We ran Boltzmann equation in r2SCAN, with S's mass set to 127.6 on Zn2TeS [I-42d, tetragonal] (temperature: 300, mass of: S, mass: 127.6) and found that its Tr(κph)/3 at room temperature from the phonon Boltzmann equation at the r2SCAN level, with one atomic species assigned a different mass is 14.17 W m-1 K-1, its maximum directional κL at room temperature from the r2SCAN phonon Boltzmann transport equation with one element's mass modified is 14.24 W m-1 K-1, its smallest principal component of the lattice thermal conductivity tensor at room temperature from the Boltzmann transport equation with r²SCAN and a modified mass for one element is 14.03 W m-1 K-1, its lattice thermal conductivity anisotropy κ_max/κ_min at room temperature with one element's mass changed (BTE, r2SCAN) is 1.01, its isotopically pure average lattice thermal conductivity at room temperature (r2SCAN, BTE, one element's mass changed) is 14.64 W m-1 K-1 and its mean relative phonon linewidth at room temperature (BTE, r2SCAN, one element's mass changed) is 0.79 %.
Measurements on NaNH2 (Fddd) find a highest zone-centre phonon of 3261 cm⁻¹ (powder, 295 K, Raman spectroscopy). We ran r2SCAN on orthorhombic sodamide (remark: without LO-TO splitting) and found that its maximum zone-center phonon frequency (no LO-TO splitting) is 3457 cm-1.
We ran PET-MAD-S 1.6 (machine-learned potential) on Ti3MoC3N [R3m] and found that its mean atomic volume is 10.0 Å³/atom.
When RuBa2TlO6 [C2/m, monoclinic] is calculated with r2SCAN, the Ru 4d PDOS per atom integrated over occupied states is 5.6, the mean energy of the filled ruthenium 4d states measured from the valence band edge is -3.98 eV, the O 2p PDOS per atom integrated over occupied states is 5.1 and the mean energy of the filled oxygen 2p states measured from the valence band edge is -2.42 eV.
We ran HSE06 on the (Va_{Sb} + H_{i}) complex in zinc blende gallium antimonide [F-43m, cubic] (remark: v_Sb–H_i(-1) can rearrange into a lower defect; v_Sb–H_i can rearrange into a lower defect; shallow levels aren't counted) and found that its lower limit of the stable charge-state range is -1 e.
When Fe2NiPt3 [Cmmm] is calculated with r2SCAN with spin–orbit coupling, the magnetocrystalline anisotropy K is 1.25 MJ/m³, the MAE is 0.21 meV per magnetic atom, the μ₀H_K is 2.5 T, the hardness parameter κ is 1.00, the upper bound on (BH)_max is 310 kJ/m³ and the spin magnetization μ₀M is 1.25 T.
We ran r2SCAN with HSE06 band edges on C on P's site in SrZnPF [P4/nmm] (remark: further charges may be stable) and found that its unpaired electron number in the q = 0 state is 1 and its unpaired electron number in the q = -1 state is 0.00.
We ran PBEsol on SnCu2Y [I4/mmm, tetragonal] (at the lattice parameters of YRh2Sn) and found that its electronic density of states near the Fermi level (within about 0.2 eV) is 0.342 states/eV per atom, its mean Fermi speed is 7.116 10⁵ m/s, its Drude plasma energy ħω_p averaged over directions is 5.568 eV, its in-plane Drude plasma frequency is 5.691 eV, its ħω_p,c is 5.314 eV and its mean ρ0 × λ over crystal directions is 12.60 10⁻¹⁶ Ω m².
When the N_{O} defect in BaTe2O6 [Cmcm, orthorhombic] (growth environment most conducive to this defect, lattice site 4c (0, 0.95, 0.25)) is calculated with r2SCAN with HSE06 band edges, the formation energy with the Fermi level at midgap is 3.84 eV.
We ran r2SCAN+rVV10 on PdTlCsCl4 [Pmmm, orthorhombic] and found that its conduction-band effective mass is 1.30 m₀.
We ran r2SCAN on MgCaBa [Imma, orthorhombic] and found that its closest Ca–Mg contact distance is 3.53 Å and its closest Ba–Mg contact distance is 3.93 Å.
When IrAu5Zn6 [C2/m] is calculated with r2SCAN, the maximum ρλ over the transport axes is 15.5 ×10⁻¹⁶ Ω m².
When V3SnO9 [Cc, monoclinic] is calculated with r2SCAN+U, the closest V–O contact distance is 1.68 Å and the closest Sn–O contact distance is 2.03 Å.
When KAlGeO4 [I-4] is calculated with r2SCAN+D3(BJ)-ATM, the static εr is 5.4.
When AgGeSb [F-43m] (on the lattice of AgSnSb) is calculated with PBEsol, the ⟨dNN⟩ is 2.916 Å and the average distance from the Ge site to its 4 nearest neighbors is 2.916 Å.
When Ni4Pd4Fe [C2/m, monoclinic] ((100)-plane biaxial strain: -2%) is calculated with EAM (force field), the E(ε) − E(0) is 8.018 meV per atom and the avg. in-plane stress (+ = tension) is -4.993 GPa.
When cobalt mononitride (CoN) [P-6m2, hexagonal] is calculated with MACE-MPA-0 (machine-learned potential), the mean atomic volume is 7.8 Å³/atom.
When NiLa2Sb2 [P63/mmc, hexagonal] is calculated with r2SCAN+rVV10, the crystal density is 6.93 g/cm3, the E_compound − E_competing phases is 45 meV per atom, the cohesive energy per atom is 4.96 eV/atom and the total density of states (TDOS) at EF is 0.16 per eV per atom.
When the Ag_{Al} defect in a-Al40O60 (at.%) (avg. over sites) is calculated with HSE06 (remark: this method failed its lab check; a learned potential made the glass; only 1 of 6 sites gave a value), the Hubbard correlation energy U_eff of the center with charge 0 is 1.87 eV.
We ran r2SCAN on Cu2NiSnSe4 [C2] and found that its absolute value of eQV_zz/h at the nickel nucleus is 22.9 MHz, its highest Ni NQR frequency is 11.8 MHz, its tin electric field gradient (Vzz) is 1.67 ×10²¹ V/m² and its (Vxx − Vyy)/Vzz at the Sn site is 0.48.
As measured, Cr3B4 (Immm) has a formation enthalpy of -281.2 kJ/mol, or -0.4163 eV/atom (orthorhombic, 298 K). We ran optB88-vdW on Cr3B4 [Immm, orthorhombic] and found that its formation energy from the elements is -0.41 eV/atom.
When ZnCdCs2Cl6 [Fm-3m, cubic] is calculated with HSE06, the calculated Eg^dir is 3.13 eV and the calculated fundamental gap including spin–orbit effects is 3.12 eV.
We ran r2SCAN on La6Ag2N [P21/c] and found that its total magnetic moment per atom is 0.08 Bohr magnetons per atom.
When Ho2EuS4 [Pnma, orthorhombic] is calculated with r2SCAN, the europium electric field gradient (Vzz) is -1.85 ×10²¹ V/m², the (Vxx − Vyy)/Vzz at the Eu site is 0.33, the absolute value of eQV_zz/h at the europium nucleus is 40.5 MHz and the highest Eu NQR frequency is 11.9 MHz.
We ran r2SCAN on TiHf2Ca3As6 [C2/m, monoclinic] and found that its DOS at EF is 0.15 per eV per atom.
We ran PET-MAD-S 1.6 (machine-learned potential) on GaAlNP [P1, triclinic] (uniaxial strain ε = +0.75% along [100]) and found that its E(ε) − E(0) is 0.443 meV per atom and its uniaxial stress (+ tensile, − compressive) is 1.223 GPa.
We ran r2SCAN on GaPd6La2B [Pmmn, orthorhombic] and found that its mean atoms-in-molecules (AIM) basin volume for La is 21.2 Å³, its mean atoms-in-molecules (AIM) basin volume for Pd is 19.9 Å³, its mean atoms-in-molecules (AIM) basin volume for Ga is 15.7 Å³ and its mean atoms-in-molecules (AIM) basin volume for B is 6.6 Å³.
We ran r2SCAN+rVV10 on PuLiKSe3 [Cmcm, orthorhombic] and found that its absolute value of eQV_zz/h at the lithium nucleus is 0.046 MHz and its highest Li NQR frequency is 0.025 MHz.
When interstitial H in alpha-SnSe [Pnma] is calculated with HSE06 (remark: further charges may be stable), the charge-state transition level (1+/1-) referenced to the VBM is 1.00 eV and the charge-state transition level (1+/1-) under the CBM is 0.04 eV.
When GaInS3 [Cmc21, orthorhombic] (600 K) is calculated with r2SCAN+rVV10, the median speed of heat-carrying phonons along the highest-κ direction is 2.0 km/s and the median lifetime of heat-carrying phonons along the direction of highest thermal conductivity is 12 ps.
We ran r2SCAN on the Ag4MgLi(101) surface [C2/m, monoclinic] and found that its work function Φ is 4.08 eV.
When Zr2HfO [Pnna, orthorhombic] is calculated with r2SCAN, the DOS at EF is 0.42 per eV per atom.